Crystal	Symmetry	Case	Method	Calculated bandgap energy [eV]	measured
Li3Mg2Ga3O8	R-3m	-	HSE06 hybrid DFT	5.96	-
LiGaS2	No. 33	start: r²SCAN	GW (G₀W₀@r2SCAN)	4.95	band gap 4.15 eV
KLaSiS4	No. 11	-	HSE06 hybrid DFT	3.60	-
NH4SnF3	No. 8	-	DD-RSH-CAM with spin-orbit coupling	6.74	-
CsAuICl2	No. 69	-	DFT (PBEsol)	0.00	-
KAg3BaS3	No. 188	-	HSE06 hybrid DFT	2.78	-
Ba2N	No. 166	biaxially strained by +1.2% in the (0001) plane	DFT (PBE)	0.00	unstrained Ba2N (R-3m): band gap 0 eV (metallic, no gap)
CsSbF6	No. 63	-	DFT (PBE)	5.45	-
Nb3Pd	No. 223	-	r2SCAN meta-GGA	0.00	-
gamma-PdCl2	No. 14	-	HSE06 hybrid DFT	2.09	-
Fr2NaYF6	No. 225	-	HSE06 hybrid DFT	8.48	-
Li2GeTeO6	No. 146	-	HSE06 hybrid DFT	4.97	band gap 4.65 eV (powder, diffuse reflectance)
GaAl2N3	Pm	-0.5% uniaxial strain along [010]	HSE06@PBE	4.31	GaAl2N3 (alloy, P63mc): band gap 4.87 eV (film, optical transmittance and reflectance)
zincblende ZnS	No. 216	-3% [001] uniaxial strain	HSE06@PBE	3.34	unstrained ZnS (sphalerite, F-43m): band gap 3.6 eV
LiSi5S	No. 164	-	HSE06 hybrid DFT	1.29	-
AgIn	No. 164	-	DFT (PBE)	0.00	-
clausthalite (PbSe)	-	-	GW (G₀W₀@PBEsol)	0.59	band gap 0.26 eV (295 K, optical absorption edge)
Zr4CdGeC2	No. 187	at the lattice parameters of Zr4ZnGeC2	DFT (PBEsol)	0.00	-
Ru2ZrIn	No. 225	-	DFT (PBE)	0.00	-
rutile ZnF2	No. 136	-	HSE06 hybrid DFT	6.16	band gap 7.0 eV
BaPb2WO6	No. 11	-	HSE06 hybrid DFT	3.71	-
ThPtPb	No. 216	-	HSE06 hybrid DFT	0.51	-
Lu2O2Se	No. 164	-	HSE06 hybrid DFT	3.06	-
RbO3Cl	No. 160	-	GW (G₀W₀@PBEsol)	8.67	-